Calculated properties

Compound	Space group	Method	Result	observed
FeCoP	P-62m, #189	r2SCAN	mean atomic volume 10.7 A^3/atom	-
SnBr4·5H2O	C2/c, #15	r2SCAN+rVV10	occupation n_5s per Sn atom 1.0; band center ε_5s − E_VBM of occupied Sn states -7.50 eV; occupation n_5p per Sn atom 1.2; band center ε_5p − E_VBM of occupied Sn states -3.41 eV; occupation n_2p per O atom 5.0; band center ε_2p − E_VBM of occupied O states -4.40 eV	-
Na-ordered P2-NaCo2O4	Pmmn, #59	r2SCAN+U	density 4.52 g cm⁻³; energy relative to the most stable decomposition products -8 meV per atom	-
GdNi	Cmcm, #63	AM05	unit-cell parameter a 3.675 Å; b-axis length 10.163 Å; c-axis lattice parameter 4.177 Å	a = 3.778, b = 10.365, c = 4.221 Å (diffraction, on the paper's own axes)
CaC2-type potassium dioxide	-	rVV10	unit-cell parameter a 3.859 Å; c-axis lattice parameter 6.633 Å	a = 4.033, c = 6.699 Å (tetragonal CaC2 type, 298 K)
AgNiGaF6	P-31c, #163	r2SCAN+U shifted to the HSE06 gap	lowest photon energy with direct absorption coefficient α_dir ≥ 1 μm⁻¹ 5.09 eV; theoretical absorption onset relative to the band gap 0.77 eV; lowest photon energy with direct absorption coefficient α_dir ≥ 10 μm⁻¹ 5.46 eV; α at 589 nm (direct transitions only) 0.00 per μm; ideal solar cell efficiency for a 0.5 μm thick absorber with direct absorption only 0.0 %	-
CrFI2	Immm, #71	HSE06	largest atomic spin magnetic moment 3.073 μB	-
CdLa2PbO6	R3, #146	MACE-MPA-0 (machine-learned potential)	lowest ω_opt(Γ) (< 0 if imaginary) 93.01 cm-1	-
BaPdBi	P-6m2, #187	r2SCAN+rVV10	ε″ (interband, 0.5 eV) 4.4; ε″ (interband, 0.75 eV) 6.4; ε″ (interband, 1 eV) 26; ε″ (interband, 1.25 eV) 6.6; ε″ (interband, 1.5 eV) 2.0; ε″ (interband, 2 eV) 12	-
Zr5W	C2/m	HISS	DOS within ~0.2 eV of EF 0.867 states/eV per atom	-
EuCuScTe3	Cmcm, #63	r2SCAN+rVV10	first-neighbor distance r(Cu–Te) 2.60 Å; first-neighbor distance r(Sc–Te) 2.93 Å; first-neighbor distance r(Eu–Te) 3.27 Å	-
Y2ZnPdO6	P2_1/c, #14	r2SCAN	n-type DOS effective mass 4.0 m_e; Nc at 300 K 2e+20 cm^-3; energy difference between the first and second conduction bands 0.00 eV; mh* 2.5 m_e; density of states effective mass of holes 3.3 m_e; VB effective density of states at 300 K 1.5e+20 cm^-3	-